Simulation summary

r2SCAN+rVV10 predicts that C$_{19}$H$_{14}$N$_4$OS [P-1, no. 2] has a principal EFG component V$_{zz}$ at the O site of -18.0 ×10²¹ V/m², a (V$_{xx}$ − V$_{yy}$)/V$_{zz}$ at the O site of 0.23, an O quadrupolar coupling constant C$_Q$ (absolute value) of 11.1 MHz, a maximum oxygen nuclear quadrupole resonance (NQR) frequency of 3.31 MHz, a principal EFG component V$_{zz}$ at the S site of -22.5 ×10²¹ V/m² and a (V$_{xx}$ − V$_{yy}$)/V$_{zz}$ at the S site of 0.82.
r2SCAN+U+rVV10 gives a (100)-oriented Mn(SO$_4$)$_2$ surface [C2/m, no. 12] (top layer O, then S, O and 2 O, from the bulk band edges) a surface electron affinity (EA) of 7.7 eV.
HISS predicts that Sc$_2$Sn [P6$_3$/mmc, no. 194] (remark: without LO-TO splitting) has a maximum zone-center phonon frequency (no LO-TO splitting) of 253 cm^-1.
r2SCAN+rVV10 gives Cs$_4$Rb$_2$BiSb [P-6m2, no. 187] a Sb quadrupolar coupling constant C$_Q$ (absolute value) of 6.85 MHz and a maximum antimony nuclear quadrupole resonance (NQR) frequency of 2.06 MHz.
r2SCAN+rVV10 predicts that LaMg$_3$Sb$_3$ [R-3, no. 148] (at a temperature of 600 K) has a median mean free path of heat-carrying phonons of 37 nm, a κ-weighted median phonon speed of 2.2 km/s and a median relaxation time of heat-carrying phonons of 17 ps.
r²SCAN gives Sc$_2$ZrSn [P4/mmm, no. 123] a PDOS(E$_F$) of scandium 3d orbitals per eV per atom of Sc of 0.87, a PDOS(E$_F$) of zirconium 4d orbitals per eV per atom of Zr of 1.17, a PDOS(E$_F$) of tin 5s orbitals per eV per atom of Sn of 0.007 and a PDOS(E$_F$) of tin 5p orbitals per eV per atom of Sn of 0.18.
r²SCAN predicts that ScRu2Ge [P4/mmm] has a colour parameter L* of 72, an a* of -3, a CIELAB b* (+ yellow, − blue) of 0.00 and a chroma C* of 3.
r²SCAN gives a (011)-oriented V$_2$FeGe surface [Ama2, no. 40] (top layer VFeGe, then V) a work function of 4.5 eV.
r²SCAN predicts that Sm$_4$O$_4$Se$_3$ [Amm2, no. 38] has a mean Sm Bader volume of 16.5 Å^3, a mean O Bader volume of 13.9 Å^3 and a mean Se Bader volume of 29.8 Å^3.
PBEsol predicts that ErAu5 [F-43m] has a net magnetic moment μ of 0.4 μB per atom.
r2SCAN+rVV10 gives Eu$_2$PI [R-3m, no. 166] an imaginary part of the interband dielectric function at 0.5 eV of 15, an imaginary part of the interband dielectric function at 0.75 eV of 9.3, an imaginary part of the interband dielectric function at 1 eV of 5.3, an imaginary part of the interband dielectric function at 1.25 eV of 2.4, an imaginary part of the interband dielectric function at 1.5 eV of 1.9 and an imaginary part of the interband dielectric function at 2 eV of 2.5.
r2SCAN with HSE06 band edges predicts that a substitutional chlorine impurity at the fluorine site (Cl$_\text{F}$) in trigonal K$_2$GeF$_6$ (remark: further charges may be stable) has a no. of unpaired electrons for defect charge +2 of 0.00, a no. of unpaired electrons for defect charge +1 of 1 and a no. of unpaired electrons for defect charge 0 of 0.00.
r2SCAN+rVV10 shifted to the HSE06 gap gives Ga$_2$Se$_3$ [C2/m, no. 12] a calculated absorption onset relative to the band gap of 0.33 eV, a direct absorption edge (α = 10 μm⁻¹) of 3.03 eV, a direct absorption coefficient at 589 nm of 0.15 per μm and a photovoltaic efficiency limit of a 0.5 μm film from direct optical transitions of 14.7 %.
r²SCAN gives Ti3TaC4 [Pm-3m] an imaginary part of the interband dielectric function at 0.5 eV of 10, an imaginary part of the interband dielectric function at 0.75 eV of 7.3, an imaginary part of the interband dielectric function at 1 eV of 7.5, an imaginary part of the interband dielectric function at 1.25 eV of 7.8, an imaginary part of the interband dielectric function at 1.5 eV of 8.3 and an imaginary part of the interband dielectric function at 2 eV of 12.
r²SCAN gives CuPtF$_6$ [P-1, no. 2] (at a temperature of 600 K) a median mean free path of heat-carrying phonons of 5.9 nm, a κ-weighted median phonon speed of 1.9 km/s and a median relaxation time of heat-carrying phonons of 2.8 ps.
r2SCAN+rVV10 with HSE06 band edges gives cubic BaTe(100)/orthorhombic Si$_2$CN$_4$(100) an E$_v$(BaTe) - E$_v$(Si$_2$CN$_4$) of 2.05 eV and an E$_c$(BaTe) - E$_c$(Si$_2$CN$_4$) of -1.67 eV.
r2SCAN+rVV10 predicts that CsLiBaI$_4$ [P2$_1$/m, no. 11] has a Bader partial charge averaged over Cs sites of 0.84 e, a Bader partial charge averaged over Li sites of 0.88 e, a Bader partial charge averaged over Ba sites of 1.52 e and a Bader partial charge averaged over I sites of -0.81 e.
PBEsol predicts that a neutral Cu interstitial in LiBH4 [Ama2] (48-atom cell, from the pure elements) has an E$_{form}$ of 2.8 eV.
r²SCAN gives Sc2MnFeGe2 [Ibam] (remark: metallic, and in good metals electrons carry most of the heat) a B/G of 1.39, a P-wave velocity V$_P$ of 5.78 km/s, a speed of sound (transverse waves) of 3.50 km/s, a v$_m$ of 3.87 km/s, a Debye characteristic temperature of 448 K and a κ$_L$,min of 1.1 W/mK.
r²SCAN gives a (001)-oriented BaAu$_2$O$_4$ surface [I4$_1$/a, no. 88] (top layer a half layer of O, then 2 Au, from the bulk band edges) an E$_{vac}$ − E$_{VBM}$ of 6.7 eV.
r2SCAN + spin-orbit coupling predicts that electrons as charge carriers in MgBe$_2$N$_2$ [P-3m1, no. 164] has a thermoelectric power (TEP) at 600 K with doping of 1e+18 per cubic centimetre of -653 μV K⁻¹, a thermoelectric power (TEP) at 600 K with doping of 1e+19 per cubic centimetre of -455 μV K⁻¹, a thermoelectric power (TEP) at 600 K with doping of 1e+20 per cubic centimetre of -259 μV K⁻¹ and a thermoelectric power (TEP) at 600 K with doping of 1e+21 per cubic centimetre of -87 μV K⁻¹.
r2SCAN + spin-orbit coupling predicts that Li2BaBe4O6 [P4/ncc] has a valence-band spin splitting Δ$_v$ of 0.00 meV, a valence-band spin-splitting strength α$_v$ of 0.00 eV Å, a SOC-induced conduction-band spin splitting of 0.00 meV and a CB spin-splitting coefficient α of 0.00 eV Å.
r²SCAN predicts that YAu$_2$Zn$_6$ [P4/mmm, no. 123] has a real permittivity ε′ at 633 nm of -12 and a dielectric loss factor ε″ at 633 nm wavelength of 27.
r²SCAN predicts that Ba2PdGa3 [Fmmm] has a principal EFG component V$_{zz}$ at the Pd site of 10.3 ×10²¹ V/m², a (V$_{xx}$ − V$_{yy}$)/V$_{zz}$ at the Pd site of 0.15, a Pd quadrupolar coupling constant C$_Q$ (absolute value) of 165 MHz and a maximum palladium nuclear quadrupole resonance (NQR) frequency of 49.1 MHz.
r²SCAN predicts that HfNb$_2$AlC$_2$ [P6$_3$/mmc, no. 194] has a density of states at the Fermi level of 0.25 per eV per atom.
r2SCAN+rVV10 predicts that melt-quenched amorphous Zn$_{0.7}$Mg$_{0.25}$In$_{0.05}$O$_{1.03}$ (remark: a learned potential made the glass) has a density of 4.954 g/cm^3, an elastic modulus (E) of 93.266 GPa, a mean cationic coordination number ⟨CN⟩ of 4.163, a mean bond distance of 1.993 Å and a formation energy per atom (E$_{form}$) of -1.846 eV atom⁻¹.
r²SCAN predicts that Mg$_8$PdIn$_2$ [Immm, no. 71] has an In quadrupolar coupling constant C$_Q$ (absolute value) of 72.9 MHz and a maximum indium nuclear quadrupole resonance (NQR) frequency of 12.2 MHz.
r²SCAN predicts that the (0001) surface of Ca2MnPt3 [R-3m] (ending in half a plane of Mn over Ca) has a work function of 2.7 eV.
r²SCAN gives P in dilute solid solution in Ti$_4$GeSi$_7$ [P-1, no. 2] (remark: it replaces Ge) an enthalpy of dissolution per solute atom at saturation of 0.71 eV and a relaxation volume ΔV$_{rel}$ of -3.6 Å³ per solute atom.
r²SCAN predicts that a (110)-oriented PdSi$_2$ surface [Cmce, no. 64] (top layer Si, then Pd) has an out-of-plane displacement of outer silicon atoms (positive away from the slab centre) of -0.07 Å.
r2SCAN+rVV10 predicts that Cs$_2$CdBr$_4$ [P2$_1$/c, no. 14] has a mean Cs Bader volume of 39.9 Å^3, a mean Cd Bader volume of 20.7 Å^3 and a mean Br Bader volume of 43.2 Å^3.
Measurements on CoTeO4 (P21/c) find a band gap of 2.42 eV (dirutile-type monoclinic, optical absorption spectroscopy). HSE06 gives CoTeO$_4$ [P2$_1$/c, no. 14] a calculated bandgap energy of 2.0 eV.